DFT results

1. potassium silver platinum fluoride KAg2PtF8 (space group P-1): HSE06 magnitude of the largest Ag magnetic moment within atomic spheres 0.29 μB, magnitude of the largest F magnetic moment within atomic spheres 0.17 μB
2. PbFe(BO3)2 (space group R-3): r2SCAN+U total magnetic moment per atom 0.40 Bohr magnetons per atom
3. C12H12N2O4 (space group Cc): r2SCAN+rVV10 computed band gap 3.64 eV
4. Be2C(111) (Fm-3m)/Ge(111) (Fd-3m): r2SCAN+rVV10 ideal work of separation (W_sep) 0.935 J m-2, shortest film–substrate distance 2.24 angstrom, interface dipole potential step ΔV -1.57 eV
5. Ba2CaSeO6(110) surface (space group Fm-3m), top layer 2 O, then Ba2CaSeO2, from the bulk band edges: HSE06 VBM depth below vacuum 6.69 eV
6. K4InCl5 (space group C2/m): r2SCAN+rVV10 shifted to the HSE06 gap E_onset (direct absorption, α = 1/μm) 4.54 eV, computed offset of the absorption onset above the band gap 0.07 eV, E_onset (direct absorption, α = 10/μm) 4.54 eV, absorption coefficient at 589 nm from direct transitions 0.00 per μm, ideal solar cell efficiency for a 0.5 μm thick absorber with direct absorption only 0.0 %
7. barium strontium oxide BaSrO2 (space group R-3m): r2SCAN directionally averaged linear thermal expansion coefficient α_L at 1000 K 14.8 ppm/°C
8. NiCO4 (space group P21): r2SCAN+U avg. Bader charge (Ni) 1.43 e, avg. Bader charge (C) 2.38 e, avg. Bader charge (O) -0.95 e
9. MgHg2S3 (space group Imm2), interstitial Cl: the study of a defect (r2SCAN+rVV10, against HSE06's band edges) mid-gap defect formation energy in the most favourable chemical-potential limit 1.25 eV, interstitial formation energy at mid-gap (elemental reference) -0.40 eV
10. barium palladium tin antimonide BaPd2SnSb (space group P21/m): r2SCAN bare plasma frequency ω_pl 4.52 eV, rms band velocity at the Fermi level 6.26 ×10⁵ m/s, electrical resistivity times electron MFP 15.7 ×10⁻¹⁶ Ω m², ħω_p,min 3.27 eV, maximum plasma energy ħω_p 5.04 eV, resistivity–mean free path product along the best axis 12.7 ×10⁻¹⁶ Ω m²
11. intermetallic LaPtInGa2 (space group P4/nmm): r2SCAN (remark: metallic, and in good metals electrons carry most of the heat) Pugh ratio (K/G) 2.69, longitudinal speed of sound 3.85 km s⁻¹, shear wave velocity 1.92 km s⁻¹, Debye sound velocity v_D 2.15 km s⁻¹, Θ_D 230 K, theoretical minimum κ_L 0.55 W m-1 K-1
12. LaPdGa3 (space group I-4m2): r2SCAN interband ε_2 at 0.5 eV 41, interband ε_2 at 0.75 eV 38, interband ε_2 at 1 eV 27, interband ε_2 at 1.25 eV 20, interband ε_2 at 1.5 eV 20, interband ε_2 at 2 eV 18
13. LiNbO3-type LiTaO3, O 1s level, reference: IrO2, in space group 136: r2SCAN binding energy relative to the valence band maximum 527.67 eV, BE shift -2.33 eV, initial-state shift -3.89 eV, core-level shift due to final-state effects 1.56 eV
14. silver zinc indium sulfide AgZn3InS5 (space group P1): r2SCAN peak center of the strongest Raman line 242 cm⁻¹, percentage contribution of the strongest mode to the total integrated Raman intensity 9, Raman efficiency dS/dΩ of the most intense line 170 ×10⁻⁹ per cm per sr, total Raman scattering efficiency 1900 ×10⁻⁹ per cm per sr, mean ε_∞ 5.78
15. C6H4Cu2N4S2 (space group P21/c): r2SCAN+rVV10 44 component of the elastic stiffness tensor in Voigt notation 10.8 GPa, 55 component of the elastic stiffness tensor in Voigt notation 10.0 GPa, 66 component of the elastic stiffness tensor in Voigt notation 5.5 GPa, 15 component of the elastic stiffness tensor in Voigt notation 13.5 GPa, 25 component of the elastic stiffness tensor in Voigt notation 0.4 GPa, 35 component of the elastic stiffness tensor in Voigt notation -2.6 GPa
16. Pd7Se4(100) (P21212)/GeSb2Te4(0001) (R-3m): r2SCAN+rVV10 shortest film–substrate distance 2.56 angstrom, interface dipole potential step ΔV 0.29 eV
17. MnCoPtAl (space group F-43m): r2SCAN site-projected magnetic moment of Mn 3.58 μB, site-projected magnetic moment of Co 1.48 μB, site-projected magnetic moment of Pt 0.25 μB, site-projected magnetic moment of Al -0.08 μB
18. m-ZrO2, CB electrons: HSE06 + SOC 600 K Seebeck coefficient when doped to 1e+18 carriers per cubic centimeter -692 μV K⁻¹, 600 K Seebeck coefficient when doped to 1e+19 carriers per cubic centimeter -494 μV K⁻¹, 600 K Seebeck coefficient when doped to 1e+20 carriers per cubic centimeter -299 μV K⁻¹, 600 K Seebeck coefficient when doped to 1e+21 carriers per cubic centimeter -126 μV K⁻¹
19. intermetallic CaCuAg (space group P21/c): r2SCAN 11 component of the elastic stiffness tensor in Voigt notation 88.9 GPa, 12 component of the elastic stiffness tensor in Voigt notation 42.8 GPa, 13 component of the elastic stiffness tensor in Voigt notation 57.1 GPa, 22 component of the elastic stiffness tensor in Voigt notation 82.6 GPa, 23 component of the elastic stiffness tensor in Voigt notation 43.1 GPa, 33 component of the elastic stiffness tensor in Voigt notation 80.4 GPa
20. gallium rhodium fluoride GaRhF6 (space group R-3), CB electrons: r2SCAN + SOC 600 K Seebeck coefficient when doped to 1e+18 carriers per cubic centimeter -799 μV K⁻¹, 600 K Seebeck coefficient when doped to 1e+19 carriers per cubic centimeter -600 μV K⁻¹, 600 K Seebeck coefficient when doped to 1e+20 carriers per cubic centimeter -402 μV K⁻¹, 600 K Seebeck coefficient when doped to 1e+21 carriers per cubic centimeter -208 μV K⁻¹
21. intermetallic WPd2Pt (space group I4/mmm): PBEsol V/N 14.7 Å3/atom
22. SrFe3(CO3)4 (space group R3): r2SCAN+U V/N 10.9 Å3/atom
23. double perovskite Ca2CrTaO6(001) surface, top layer 2 O, then CrTa, from the bulk band edges: r2SCAN+U VBM depth below vacuum 5.50 eV
24. Zn2GaPN4 (space group I-4), CB electrons: r2SCAN + SOC 900 K Seebeck coefficient when doped to 1e+18 carriers per cubic centimeter -483 μV K⁻¹, 900 K Seebeck coefficient when doped to 1e+19 carriers per cubic centimeter -288 μV K⁻¹, 900 K Seebeck coefficient when doped to 1e+20 carriers per cubic centimeter -118 μV K⁻¹
25. potassium lithium copper bromide KLiCu2Br4 (space group I222), -0.5% [010] uniaxial strain: PBEsol+D3 computed smallest valence-to-conduction band gap at the same k-point 2.667 eV
26. iron bromide FeBr2 (space group C2/m): r2SCAN+U+rVV10 and HSE06 frequency of the strongest IR mode 153 cm⁻¹, intensity of the strongest IR band 169 km/mol, sum of infrared (IR) band intensities 347 km/mol, highest polar longitudinal optical phonon frequency 241 cm⁻¹
27. calcium iron boride CaFe12B6 (space group R-3m): r2SCAN bare plasma frequency ω_pl 3.21 eV, rms band velocity at the Fermi level 2.84 ×10⁵ m/s, electrical resistivity times electron MFP 16.4 ×10⁻¹⁶ Ω m², ħω_p,min 3.07 eV, maximum plasma energy ħω_p 3.28 eV, resistivity–mean free path product along the best axis 15.8 ×10⁻¹⁶ Ω m²
28. intermetallic MnCu4Sn (space group F-43m): r2SCAN + SOC m_orb(Cu) for M ∥ [1 −1 1] 0.002 μB, m_orb(Cu) for M ∥ [110] 0.001 μB
29. NiSbO4 (space group I41md): PBEsol total magnetic moment per atom 0.16 Bohr magnetons per atom
30. copper fluoride CuF3 (space group Im-3): r2SCAN and HSE06 ε(0) 6.9
31. Ba4CoTi2O10 (space group Cmce): HSE06 computed band gap 3.12 eV
32. PbSbO2Br (space group P21/m): PBEsol computed band gap 2.40 eV; vs observed: PbSbO2Br (alloy, I4/mmm): band gap = 2.67 eV (UV/Vis diffuse reflectance)